When Sn₂TiO₄ (P4₂/mbc) (biaxially strained by +1.5% in the (001) plane) is calculated with HSE06, the calculated band gap is 2.04 eV. In the lab, Sn2TiO4 (P42/mbc) shows an optical gap of 1.5 eV (roughly, the onset of the photovoltage, at an unstated temperature, by surface photovoltage spectroscopy, on a powder).
We ran r2SCAN on orthorhombic zinc germanium dinitride (100) (top layer ZnGeN₂, then ZnGeN₂) and found that its occupied surface-state energy referenced to the valence band top is 0.58 eV, its E_CBM − E_SS (lowest unoccupied surface state) is 0.30 eV and its direction-averaged surface stress (tensile positive) is -1.2 N/m.
When C11H12N4O8Zn2 (P-1) is calculated with r2SCAN+rVV10, the average electron effective mass is 24.00 m₀.
When Mn₂Pd₈Ga (C2/m) is calculated with PET-OMat-S (machine-learned potential) (remark: not the ground state), the lowest q = 0 optical phonon frequency ν_opt (minus sign if imaginary) is 64.81 cm⁻¹.
When V₄O₇F₅ (P1) is calculated with r2SCAN+U, the E(VB) − E(VB−1) in the spin channel of the valence-band maximum is 1.20 eV.
When lithium hypomanganate (Pmn2₁) (evaluated at temperature T = 600 K) is calculated with r2SCAN+U, the grain-interior phonon thermal conductivity parallel to a at 100 nm grain size is 5.5 W/(m K), the lattice thermal conductivity along the b axis within a single 100 nm grain is 4.2 W/(m K) and the c-axis lattice thermal conductivity of a single 100 nm grain is 6.7 W/(m K).
We ran HSE06 on the O 1s core level of BaTiO3 (Amm2) and found that its core-level binding energy referenced to the VBM is 526.25 eV.
When Sr4LaO(BO3)3 (Cm) is calculated with r2SCAN, the magnetization M is 0.00 μB/atom.
We ran r2SCAN on dicopper antimonide (P4/nmm) and found that its atomic volume is 16.1 Å^3/atom. In the lab, it shows a volume of 16.28 Å³/atom (diffraction).
When Cu₂Au (Pnma) is calculated with r2SCAN, the calculated band gap is 0.00 eV.
When Mn₂Rh₃Sn (Cmmm) is calculated with r2SCAN, the μ_0M_s is 1.22 T and the Fermi-level spin polarization is 16 %.
When Mg₂PSe (R3m) (evaluated at temperature T = 300 K) is calculated with r2SCAN, the 100 × F_cubic/F_harmonic at classical thermal displacements is 21, the percentage of the inverse lifetime of heat-carrying phonons due to four-phonon collisions is 9 and the coherence contribution to lattice thermal conductivity in percent is 15.